Simulation summary

- Ca2Pd2NH (space group Pmmm): DFT (r2SCAN) volume 16.0 Å³ per atom
- NiBe2 (space group Fd-3m): DFT (r2SCAN) volume 8.3 Å³ per atom
- WMoCuAl5 (space group P4/mmm): MACE-MPA-0 (machine-learned potential) lowest optical phonon at the zone centre (negative if imaginary) 100.2 cm⁻¹
- Hg3(BO3)2 (space group R-3c): PBE0 computed least direct gap 5.25 eV, density 7.17 g/cm³, energy above competing phases -28 meV/atom
- BaRe2O8 (space group C2/m): DFT (r2SCAN) computed band gap 4.13 eV
- SiPt (space group Pmma): PET-OMat-S (machine-learned potential) (remark: doubtful: it relaxed to a cell whose proportions differ from the given one's by over 8%) volume 15.0 Å³ per atom [observed: SiPt (Pnma): volume = 14.79 Å³/atom (diffraction)]
- CrB (space group Cmcm), no spin: DFT (r2SCAN) density 6.35 g/cm³, cohesive energy 5.25 eV/atom, states at Fermi level 0.61 per eV per atom [observed: CrB (orthorhombic (ξ), Cmcm): density = 6.05 g/cm³ (pycnometry)]
- P-AuBr: a calculation of effective masses (r2SCAN on HSE06+D3's structure, without spin-orbit coupling) hole mass in the lightest direction 0.50 mₑ, hole mass in the heaviest direction 3.90 mₑ, density-of-states mass of the holes 1.38 mₑ, holes' distance to the next band at their edge 0.00 eV, holes' least distance to the next band, among the states near their edge 0.00 eV
- SiC (space group Pm): PW91 (remark: doubtful: it includes the strain energy of another functional's geometry) energy of formation 0.44 eV per atom [observed: SiC (cubic, beta, F-43m): formation enthalpy = -65.3 kJ/mol (298.15 K)]
- NbW2 (space group P-3m1): DFT-PBEsol lowest optical phonon at the zone centre (negative if imaginary) 156.4 cm⁻¹, resistivity from phonons at 300 K (in the basal plane) 3.590 μΩ cm, resistivity from phonons at 300 K (along c) 3.733 μΩ cm, electron-phonon coupling constant λ 0.204, electrons' mean free path at 300 K 23.22 nm
- Li2NiMnO4 (space group P2), transition: Curie: r2SCAN+U fit to orders Curie-Weiss temperature by the fit to orders 124 K
- alpha-CsCl (space group Pm-3m): DFT (r2SCAN) volume 35.3 Å³ per atom [observed: volume = 34.84 Å³/atom (diffraction)]
- Cd3F2Br2Cl2 (space group Fmmm), -1% uniaxial strain along [001]: DFT-PBE lattice constant a 8.627 Å, lattice constant b 10.84 Å, lattice constant c 11.47 Å, density 3.753 g/cm³, mean distance to the nearest neighbour 2.407 Å, shortest distance from F to its first shell of neighbours 2.157 Å
- MnHPO3 (space group R-3): PBE+U density 2.80 g/cm³
- VFeSb (space group F-43m): DFT-PBEsol lattice constant a 5.722 Å, density 8.102 g/cm³, mean distance to the nearest neighbour 2.478 Å, mean distance from V to its 4 nearest neighbours 2.478 Å [observed: a = 5.82 Å (powder)]
- Re3C (space group P6_3/mmc): a learned potential, quasi-harmonic to first order, on a structure that the potential relaxed and DFT didn't mean linear thermal expansion at 300 K by a learned potential 5.6 10⁻⁶/K, mean linear thermal expansion from 300 to 1000 K by a learned potential 6.1 10⁻⁶/K, mean Grüneisen parameter at 300 K by a learned potential 2.25, thermal pressure coefficient at 300 K by a learned potential 6.41 MPa/K, thermal expansion along a at 300 K by a learned potential 5.6 10⁻⁶/K, thermal expansion along b at 300 K by a learned potential 5.6 10⁻⁶/K
- SrGe2 (space group P-3m1): DFT-PBE energy of formation -0.50 eV per atom
- Sn2SbTe (space group P4/mmm), wavelength: 633, thickness: 10: PBEsol, for the best-conducting or the mean polarisation energy of the lowest plasmon for the best-conducting or the mean polarisation 14.60 eV
- CeHf2O6 (space group Pca2_1): DFT (r2SCAN) (remark: without LO-TO splitting) top optical phonon 779 cm⁻¹
- K2PdF4 (space group P4/mmm): rev-vdW-DF2 computed smallest direct gap 1.233 eV
- monoclinic YNbO4: r2SCAN+rVV10 density 5.58 g/cm³, energy above competing phases -118 meV/atom, cohesive energy 7.27 eV/atom [observed: density = 5.57 g/cm³ (β-fergusonite, calculated from cell)]
- hexagonal NbB2, +2% uniaxial strain along [11-20]: DFT-PBEsol lowest optical phonon at the zone centre (negative if imaginary) 412.7 cm⁻¹, electron-phonon coupling constant λ 0.663, electrons' mean free path at 300 K 7.943 nm [observed: unstrained NbB2 (P6/mmm): electron–phonon coupling constant = 0.36 (polycrystal, by McMillan's formula, McMillan formula from calorimetric Tc and Debye temperature)]
- CaBC5 (space group Amm2): DFT (r2SCAN) width of the clear window above the lowest plasmon 0.00 eV, width of the hyperbolic range of photon energy 0.54 eV, chroma C* 45, lightness L* 65, redness a* 17, yellowness b* 42
- KSnF3 (space group P-1): DFT (r2SCAN) (remark: without LO-TO splitting) top optical phonon 497 cm⁻¹
- wurtzite GaP (space group P63mc): r2SCANh energy of formation -0.54 eV per atom [observed: GaP (F-43m): formation enthalpy = -103.2 kJ/mol (298 K, tin solution calorimetry)]
- Ba3Dy4O9 (space group R32): DFT (r2SCAN) energy of formation -3.48 eV per atom
- Ba5PHF8 (space group P4mm): GW (G0W0@HSE06) computed band gap 4.01 eV
- Bi2OS2 (space group P4/nmm): r2SCAN+rVV10 net moment 0.00 μB per atom
- CoBe3 (space group I4/mmm): DFT (r2SCAN) largest atomic moment 0.90 μB, magnetisation 0.00 T, size of the spin polarisation at Fermi level 0.0 %, lead of parallel spins over the best other order -29 meV per magnetic atom
- NbMoSeS2 (space group P21/m): DFT (r2SCAN) density 5.98 g/cm³, energy above competing phases 56 meV/atom, cohesive energy 5.09 eV/atom, states at Fermi level 0.38 per eV per atom
- Tc2Al (space group I4/mmm): isotropic Eliashberg theory in PBEsol superconducting temperature by isotropic Eliashberg theory 0.0 K
- Ta3VCoOs3 (space group R-3m): DFT (r2SCAN) density 16.67 g/cm³, cohesive energy 7.51 eV/atom, states at Fermi level 0.50 per eV per atom